First-principles data

Task: estimate the r2SCAN result for CaP6N12H4 (Cmce).
Answer: hole mass (along c) 1.4 m_e, hole mass (along b) 2.1 m_e and hole mass (along a) 6.4 m_e

Q: What does r2SCAN+rVV10 give for K$_3$YBi$_2$Te$_6$ (C2/m)?
A: The field gradient Vzz (Y) is 0.98 ×10²¹ V/m², the field gradient's asymmetry (Y) is 0.16, the field gradient Vzz (Bi) is -2.46 ×10²¹ V/m², the field gradient's asymmetry (Bi) is 0.02, the quadrupole coupling size (Bi) is 25.1 MHz and the highest NQR line (Bi) is 4.19 MHz.

Task: estimate the r2SCAN shifted to the HSE06 gap result for SrSiF (R-3m).
Answer: refractive index at 589 nm (across c) 3.51 and refractive index at 589 nm (along c) 3.20

Q: What does r2SCAN give for Tc$_2$As$_3$P$_5$ (P1)?
A: The lowest optical phonon at the zone centre (negative if imaginary) is 125.3 cm⁻¹.

Task: estimate the r2SCAN result for Y$_4$Rh$_2$Au (R$\bar{3}$m) (remark: metallic, and in good metals electrons carry most of the heat).
Answer: bulk over shear modulus 2.93, longitudinal sound speed 4.06 km/s, transverse sound speed 1.97 km/s, mean sound speed 2.21 km/s, Debye temperature 230 K and minimum lattice thermal conductivity 0.54 W/(m K)

Task: estimate the SG4 result for Ti$_3$ZnC (Pm$\bar{3}$m).
Answer: lowest optical phonon at the zone centre (negative if imaginary) 164.2 cm⁻¹

Task: estimate the r2SCAN result for BiTa$_3$O$_9$ (P2$_1$/m).
Answer: bulk modulus 117 GPa

Q: What does r2SCAN give for Ba$_3$Pd$_2$S (P6$_3$/mmc)?
A: The magnetic moment is 0.00 μB/atom.

Q: What does HSE06 give for RbPuSnTe3 (P21/m)?
A: The theoretical band gap is 1.21 eV.

Q: What does r2SCAN+rVV10 give for TlAlPo$_2$ (I4/mcm)?
A: The electron density of states mass is 0.33 m_e, the effective density of conduction states at 300 K is 4.8e+18 per cm³, the distance to the next conduction band is 1.52 eV, the hole mass is 0.48 m_e, the hole density of states mass is 0.93 m_e and the effective density of valence states at 300 K is 2.3e+19 per cm³.

Q: What does r2SCAN give for a WSi$_2$/BP(001) Schottky junction?
A: The interface energy is 1.92 J/m².

Task: estimate the r2SCAN+rVV10 result for V2Te (P4/nmm).
Answer: electrons per atom (filled shells, V 3d) 4.0, band centre from the Fermi level (filled shells, V 3d) -1.67 eV, electrons per atom (filled shells, Te 5s) 1.8, band centre from the Fermi level (filled shells, Te 5s) -12.13 eV, electrons per atom (filled shells, Te 5p) 4.2 and band centre from the Fermi level (filled shells, Te 5p) -4.13 eV

Q: What does r2SCAN give for LaZn2Si2 (P4/mmm)?
A: The quadrupole coupling size (Zn) is 9.23 MHz, the highest NQR line (Zn) is 2.51 MHz, the field gradient Vzz (Si) is 1.94 ×10²¹ V/m² and the field gradient's asymmetry (Si) is 0.00.

Task: estimate the r2SCAN result for Zn$_4$Se$_3$S (P$\bar{4}$3m).
Answer: bulk over shear modulus 2.17, longitudinal sound speed 4.67 km/s, transverse sound speed 2.50 km/s, mean sound speed 2.79 km/s, Debye temperature 297 K and minimum lattice thermal conductivity 0.69 W/(m K)

Q: What does HSE06 give for Ti$_3$Zn$_2$Ga (P4/mmm) (-0.75% biaxial strain in the (001) plane) (remark: without LO-TO splitting)?
A: The highest zone-center phonon is 253 cm-1.

Task: estimate the PBEsol result for TiC (Cmmm).
Answer: formation energy -0.15 eV/atom
When TiC (Fm-3m) is measured, the formation enthalpy is -44.1 kcal/mol (298 K, composition TiC0.996, corrected with newer TiO2 formation heat, combustion calorimetry).

Q: What does r2SCAN+rVV10 give for hexagonal Si$_3$N$_4$(10$\bar{1}$0)/cubic PbS(100)?
A: The work of separation is 1.29 J/m², the shortest distance across is 2.13 Å and the interface dipole is 1.55 eV.

Task: estimate the r2SCAN result for CoNi$_2$CuN (P4/mmm).
Answer: quadrupole coupling size (Ni) 10.8 MHz, highest NQR line (Ni) 6.21 MHz, field gradient Vzz (Cu) -1.83 ×10²¹ V/m², field gradient's asymmetry (Cu) 0.00, quadrupole coupling size (Cu) 9.73 MHz and highest NQR line (Cu) 4.86 MHz

Task: estimate the r2SCAN result for thortveitite-type Mg2As2O7 (C2/m).
Answer: elastic constant (C46) -0.6 GPa

Task: estimate the r2SCAN+rVV10 shifted to the HSE06 gap result for Ba$_3$AsN (Pnma).
Answer: refractive index at long wavelengths 2.71, electronic permittivity 7.33, refractive index at 589 nm 3.16, birefringence at long wavelengths 0.051, birefringence at 589 nm 0.118 and onset of direct absorption at 1 per μm 1.74 eV

Q: What does r2SCAN give for Zr4N3 (C2/m)?
A: The permittivity at 633 nm (ε1) is -0.09 and the permittivity at 633 nm (ε2) is 17.

Q: What does PBEsol give for Cd4Hg2Se2TeS3 (C2)?
A: The lowest optical phonon at the zone centre (negative if imaginary) is 20.14 cm⁻¹.

Task: estimate the r2SCAN result for Sr2BiF8 (Immm).
Answer: interband ε2 (3 eV) 0.40 and interband ε2 (5 eV) 2.3

Task: estimate the r2SCAN+rVV10 result for aluminum oxychloride (AlOCl) (Pmmn).
Answer: formation energy -2.69 eV/atom
As measured, it has a formation enthalpy of -794.8 kJ/mol (powder, 298 K, solution calorimetry).